{"compound": "TiCr2Mn", "space_group": "F-43m, No. 216", "method": "r2SCAN", "electrons per atom (filled shells, Ti 3d)": 3.0, "band centre from the Fermi level (filled shells, Ti 3d) [eV]": -1.72, "electrons per atom (filled shells, Cr 3d)": 5.1, "band centre from the Fermi level (filled shells, Cr 3d) [eV]": -2.22, "electrons per atom (filled shells, Mn 3d)": 5.8, "band centre from the Fermi level (filled shells, Mn 3d) [eV]": -2.32}
{"compound": "Na2In2Se3Te", "space_group": "C2, No. 5", "method": "DD-PBE0", "theoretical band gap [eV]": 2.62}
{"compound": "TiSiO4", "space_group": "Cmmm", "method": "HSE06", "theoretical band gap [eV]": 2.76}
{"compound": "BaCu4TiO(PO4)4", "space_group": "P4/nmm, No. 129", "method": "HSE06", "sizes of the largest moments within atomic spheres (Cu) [μB]": 0.77, "measured": "BaCu4TiO(PO4)4 (P4212): ordered moment 0.8 μB (for Cu, on each Cu site, at 1.5 K, by neutron diffraction, on a powder)"}
{"compound": "Y3Ag3HfTe8", "space_group": "R-3m, No. 166", "method": "r2SCAN+rVV10", "bulk modulus [GPa]": 48}
{"compound": "Mg6AuZn5", "space_group": "P2/m", "method": "r2SCAN", "absorption of a small sphere in water (400 to 700 nm) [μm²/μm³]": 8.9, "absorption of a small sphere in water (700 to 1350 nm) [μm²/μm³]": 1.1}
{"compound": "CoMn", "space_group": "R-3m", "method": "PBEsol", "lowest optical phonon at the zone centre (negative if imaginary) [cm⁻¹]": 127.7}
{"compound": "Sb8Se3S9", "space_group": "P-1, No. 2", "method": "r2SCAN and r2SCAN+rVV10", "electronic permittivity": 12.0, "ionic permittivity": 54.8, "refractive index": 3.47, "birefringence": 0.916, "reflectance below the gap": 0.305, "electronic polarisability [Å³ per formula unit]": 95.3}
{"compound": "VP2S6", "space_group": "P1, No. 1", "method": "r2SCAN+rVV10 and HSE06", "remark": "signs depend on the cell's orientation", "piezoelectric strain coefficient (d31) [pC/N]": 0.0, "piezoelectric strain coefficient (d32) [pC/N]": -0.2, "piezoelectric strain coefficient (d33) [pC/N]": 0.9, "piezoelectric strain coefficient (d34) [pC/N]": 0.9, "piezoelectric strain coefficient (d35) [pC/N]": 1.0, "piezoelectric strain coefficient (d36) [pC/N]": -2.6}
{"compound": "Bi4As2Se3", "space_group": "P-3m1, No. 164", "system": "ytterbium-on-bismuth substitution", "method": "r2SCAN+rVV10, against HSE06's band edges", "defect's acceptor level, above the valence-band top [eV]": 0.35, "defect's deepest level, from the nearer band edge [eV]": 0.26}
{"compound": "La2Pt4Zn3Ga", "space_group": "P-4m2, No. 115", "method": "r2SCAN", "reflectance (450 nm) [%]": 49, "reflectance (550 nm) [%]": 46, "reflectance (633 nm) [%]": 59, "reflectance (650 nm) [%]": 59}
{"compound": "La2AlCrS6", "space_group": "P2_1/c, No. 14", "method": "r2SCAN", "elastic constant (C46) [GPa]": -3.5}
{"compound": "CsGaBr4 (cesium tetrabromogallate)", "space_group": "Pnma, No. 62", "method": "r2SCAN+rVV10 and r2SCAN", "strongest infrared line [cm-1]": 265, "strongest infrared line's intensity [km/mol]": 126, "total infrared intensity [km/mol]": 452, "highest polar longitudinal frequency [cm-1]": 301}
{"compound": "KTaF6 (potassium hexafluorotantalate(V))", "space_group": "Fm-3m, No. 225", "method": "r2SCAN", "energy above hull [meV/atom]": 13, "cohesive energy [eV/atom]": 5.26, "density [g/cm³]": 2.94, "formation energy with spin-orbit coupling [eV/atom]": -3.498}
{"compound": "GeI2 (germanium(II) iodide)", "space_group": "P6_3mc, No. 186", "method": "r2SCAN+rVV10 and r2SCAN", "elastic constant (C11) [GPa]": 43.7, "elastic constant (C12) [GPa]": 12.6, "elastic constant (C13) [GPa]": 8.4, "elastic constant (C33) [GPa]": 24.0, "elastic constant (C44) [GPa]": 6.4}
{"compound": "Sc3NiAl2", "space_group": "P4/mmm", "method": "r2SCAN", "remark": "metallic, and in good metals electrons carry most of the heat", "bulk over shear modulus": 2.46, "longitudinal sound speed [km/s]": 6.00, "transverse sound speed [km/s]": 3.08, "mean sound speed [km/s]": 3.45, "Debye temperature [K]": 392, "minimum lattice thermal conductivity [W/(m K)]": 0.98}